Ba2 O6 Ru1 Ti1 in P4/mmm, P4/mmm configuration, 33% heteroatomic pairs; PBEsol+DMFT; Sommerfeld constant 21.92 mJ/(mol K²)
Fe3CoMn2 in C2/m, +1.6% biaxial strain in the (001) plane; PBEsol+DMFT; Sommerfeld constant 55.116 mJ/(mol K²)
TiReSeTe3 in P3m1; PBEsol+DMFT; Sommerfeld constant 8.490 mJ/(mol K²)
Ni1 Se1 Te1 in P3m1, cell parameters taken from PdTeSe; PBEsol+DMFT; Sommerfeld constant 3.948 mJ/(mol K²)
Ni5 Ru1(010) surface in Pmmn, slab thickness = 11.2 Å; PBEsol+DMFT; Sommerfeld constant 51.912 mJ/(mol K²)
A15 Mo3Ir, P = 5 GPa; PBEsol+DMFT; Sommerfeld constant 12.304 mJ/(mol K²)
Co8 Ga1 in I4/mmm; PBEsol+DMFT; Sommerfeld constant 126.09 mJ/(mol K²)
Co4Ni4N in I4/mmm, +1.2% uniaxial strain along [001]; PBEsol+DMFT; Sommerfeld constant 138.42 mJ/(mol K²)
Hf5 Mn1 Rh4 in P4/mmm; PBEsol+DMFT; Sommerfeld constant 19.40 mJ/(mol K²)
Co4 Ge1 Ru4 Si3 in Pm; PBEsol+DMFT; Sommerfeld constant 44.68 mJ/(mol K²)
C2 Ta1 Ti3 in P63/mmc; PBEsol+DMFT; Sommerfeld constant 10.410 mJ/(mol K²)
La2 Pd1 Si1 in Amm2, cell parameters taken from La2CuSi; PBEsol+DMFT; Sommerfeld constant 9.496 mJ/(mol K²)
Cd4Cu2S5O in C2/m, on the lattice of Ca4Cu2S5O; PBEsol+DMFT; Sommerfeld constant 1.75 mJ/(mol K²)
Ni3In in Pm-3m; PBEsol+DMFT; Sommerfeld constant 26.444 mJ/(mol K²) [measured: Ni3In (P63/mmc): Sommerfeld coefficient = 51.6 mJ/(mol K²) (with the phonons' share taken from Ni₃Sn, at a low temperature, from the heat capacity, on a sintered polycrystal)]
Al1 Cu3 S4 in I-42m; PBEsol+DMFT; Sommerfeld constant 15.800 mJ/(mol K²)
Ag2 Li1 O6 Pd3 in P2/m; PBEsol+DMFT; Sommerfeld constant 9.72 mJ/(mol K²)